{"formula": "tetragonal AlZr", "sg": "P4/nmm", "experiment": "AlZr (Cmcm): resistivity 105 μΩ cm (293 K)", "xc": "r2SCAN", "intrinsic resistivity at 300 K [μΩ-cm]": 31.8}
{"formula": "TiTaNb4N6", "sg": "P-6m2", "xc": "PBEsol", "intrinsic resistivity at 300 K [μΩ-cm]": 23.5}
{"formula": "SrCuSi", "sg": "P4/nmm", "xc": "PBEsol", "intrinsic resistivity at 300 K [μΩ-cm]": 27.7}
{"formula": "orthorhombic Zr₃VN₄", "sg": "Pmm2", "xc": "PBEsol", "intrinsic resistivity at 300 K [μΩ-cm]": 40.8}
{"formula": "hexagonal Ti₆AlSb₂", "sg": "P6̄2m", "case": "in the Ti₆SnSb₂ lattice", "xc": "PBEsol", "remark": "doubtful", "intrinsic resistivity at 300 K [μΩ-cm]": 70.5}
{"formula": "Fe2AlB2", "sg": "Cmmm", "experiment": "resistivity 230 μΩ cm (polycrystal, 295 K)", "xc": "PBEsol", "intrinsic resistivity at 300 K [μΩ-cm]": 32.0}
{"formula": "CaBe2Ge2-type GdIr₂Si₂", "xc": "PBEsol", "intrinsic resistivity at 300 K [μΩ-cm]": 46.0}
{"formula": "tetragonal V₃B₂", "sg": "P4/mbm", "experiment": "resistivity 19 μΩ cm", "xc": "r2SCAN", "intrinsic resistivity at 300 K [μΩ-cm]": 9.7}
{"formula": "CaCu5-type YFe5", "sg": "P6/mmm", "xc": "PBEsol", "intrinsic resistivity at 300 K [μΩ-cm]": 17.0}
{"formula": "Rh6SnSb", "sg": "Fm-3m", "xc": "r2SCAN", "intrinsic resistivity at 300 K [μΩ-cm]": 31.3}
{"formula": "cubic PdAl₂", "sg": "Fm3̄m", "xc": "r2SCAN", "intrinsic resistivity at 300 K [μΩ-cm]": 6.4}
{"formula": "tetragonal LaCuSb₂", "sg": "P4/nmm", "xc": "PBEsol + spin-orbit coupling", "intrinsic resistivity at 300 K [μΩ-cm]": 28.0}
{"formula": "tetragonal ScHfN₂", "sg": "P4/mmm", "xc": "r2SCAN", "intrinsic resistivity at 300 K [μΩ-cm]": 10.0}
{"formula": "orthorhombic TiW₃CN₃", "sg": "Amm2", "xc": "PBEsol", "intrinsic resistivity at 300 K [μΩ-cm]": 22.7}
{"formula": "hexagonal BaAu₅", "sg": "P6/mmm", "xc": "r2SCAN", "intrinsic resistivity at 300 K [μΩ-cm]": 28.0}
{"formula": "Pd2Ag11Zn7", "sg": "P4/mmm", "xc": "r2SCAN", "intrinsic resistivity at 300 K [μΩ-cm]": 8.4}